Calculations on InCu5Pt6 (P2/m) with r2SCAN meta-GGA yield a permittivity at 633 nm (ε1) of -6.7 and a permittivity at 633 nm (ε2) of 16.
With HSE06 hybrid DFT, we obtain for the (112) surface of Sr3Cu2O5 (Immm) (ending in Cu over O, from the bulk band edges) a surface electron affinity of 2.8 eV.
With r2SCAN+rVV10, we obtain for silver trifluoromethanesulfonate (11-20) (R-3) (outermost layer half a plane of Ag2C2S2, subsurface F) a surface energy of 0.2 J/m2.
With r2SCAN+rVV10, we obtain for AuMnCs2Se4 (Amm2) a formation energy of -0.8 eV/atom.
With r2SCAN meta-GGA, we obtain for cristobalite-type boron phosphate (I-4) a volume of 10 Å³/atom. Measurements on BPO4 (I-4) find a volume of 10.38 Å³/atom (diffraction).
Calculations on CaRbSbI6 (P312) with HSE06 hybrid DFT yield a computed band gap of 3.3 eV.
With r2SCAN meta-GGA, we obtain for Y3Si5N9O (Pbcm) a formation energy of -1.8 eV/atom.
With r2SCAN+U, we obtain for CrCaO3 (P-1) an other spins edge below the valence band top of 1.38 eV and an other spins edge above the conduction band bottom of 1.72 eV.
With r2SCAN+rVV10, we obtain for C9H10N2S (P-1) a bulk over shear modulus of 3.14, a longitudinal sound speed of 3.62 km/s, a transverse sound speed of 1.71 km/s, a mean sound speed of 1.93 km/s, a Debye temperature of 275 K and a minimum lattice thermal conductivity of 0.90 W/(m K).
With r2SCAN shifted to the HSE06 gap, we obtain for AuYS2 (Pnma) a refractive index at long wavelengths of 2.51, an electronic permittivity of 6.30, a refractive index at 589 nm of 2.67, a birefringence at long wavelengths of 0.325, a birefringence at 589 nm of 0.383 and a Abbe number of 12.
Calculations on Mg2Co3P (P63/mmc) with r2SCAN meta-GGA yield an absorption of a small sphere in water (400 to 700 nm) of 14 μm²/μm³ and an absorption of a small sphere in water (700 to 1350 nm) of 4.6 μm²/μm³.
With r2SCAN meta-GGA, we obtain for RhFe2Hf3 (P4/mmm) a shear modulus of 72.6 GPa, a Young's modulus of 190 GPa, a Poisson ratio of 0.31, a density of 12.9 g/cm³, a hydrostatic bulk modulus of 167 GPa and a universal anisotropy index of 0.07.
Calculations on Rb3Pu2HfS6 (C2/m) with r2SCAN+rVV10 yield a field gradient Vzz (Hf) of -1.20 ×10²¹ V/m², a field gradient's asymmetry (Hf) of 0.92, a quadrupole coupling size (Hf) of 97.7 MHz and a highest NQR line (Hf) of 19.0 MHz.
With r2SCAN+U, we obtain for Ag5Cu3HP4O16 (C2/c) an electrons per atom (filled shells, P 3p) of 1.1, a band centre from the valence band top (filled shells, P 3p) of -6.02 eV, an electrons per atom (filled shells, O 2p) of 5.1 and a band centre from the valence band top (filled shells, O 2p) of -3.93 eV.
Calculations on Sn3In3Cd2O12 (R3) with GGA-PBEsol yield a magnetic moment of 0.0 μB/atom.
Calculations on Na3H2F (P-3m1) with GGA-PBEsol (remark: without LO-TO splitting) yield a highest zone-center phonon of 907 cm-1.
Calculations on a film of I4/mmm ZrH2(101) on R-3c InF3(01-12) with r2SCAN+rVV10 with HSE06 band edges (remark: this method failed a lab check: a barrier's change between two metals on one substrate) yield an electron barrier of -0.127 eV and a hole barrier of 6.56 eV.
With vdW-DF-cx, we obtain for SrO4I2 (Ccce) (remark: doubtful: it relaxed to a cell whose proportions differ from the given one's by over 8%) a lowest optical phonon at the zone centre (negative if imaginary) of 28.45 cm⁻¹.
Calculations on amorphous Hf–Sc–O (18.2 at.% Hf, 18.2 at.% Sc and 63.6 at.% O) with r2SCAN+rVV10 (remark: a learned potential made the glass) yield a mean Born charge (Hf) of 4.94 e, a mean Born charge (O) of -2.50 e and a mean Born charge (Sc) of 3.78 e.
Calculations on TaMgYSrO6 (10-1) (P21) with r2SCAN meta-GGA yield a surface energy of 1.4 J/m2.
With r2SCAN meta-GGA, we obtain for IrAlInO6 (P-31c) a mean Bader basin volume (In) of 11.7 Å³, a mean Bader basin volume (Al) of 3.1 Å³, a mean Bader basin volume (Ir) of 10.6 Å³ and a mean Bader basin volume (O) of 12.2 Å³.
With r2SCAN meta-GGA, we obtain for Al3Cu2Ni (Cmmm) a quadrupole coupling size (Cu) of 7.50 MHz and a highest NQR line (Cu) of 4.03 MHz.
With r2SCAN meta-GGA, we obtain for the (100) surface of GeF3 (Fm-3m) (ending in F over Ge2F4, from the bulk band edges) a surface electron affinity of 4.3 eV.
Calculations on SnSi3O8 (P3221) (temperature: 300, mass of: Sn, mass: 28.1) with Boltzmann equation in r2SCAN, with Sn's mass set to 28.1 yield a share of the lattice thermal conductivity that is tunnelling between modes at 300 K by the Boltzmann equation in r2SCAN, with one element's mass changed of 30.00 %, a share of the heat-carrying phonons' scattering that is by four-phonon collisions at 300 K by the Boltzmann equation in r2SCAN, with one element's mass changed of 36.0 %, a free path beyond which half of the heat is carried at 300 K by the Boltzmann equation in r2SCAN, with one element's mass changed of 13.5 nm, a lattice thermal conductivity along a at 300 K by the Boltzmann equation in r2SCAN, with one element's mass changed of 1.61 W/(m K), a lattice thermal conductivity along b at 300 K by the Boltzmann equation in r2SCAN, with one element's mass changed of 1.61 W/(m K) and a lattice thermal conductivity along c at 300 K by the Boltzmann equation in r2SCAN, with one element's mass changed of 3.35 W/(m K).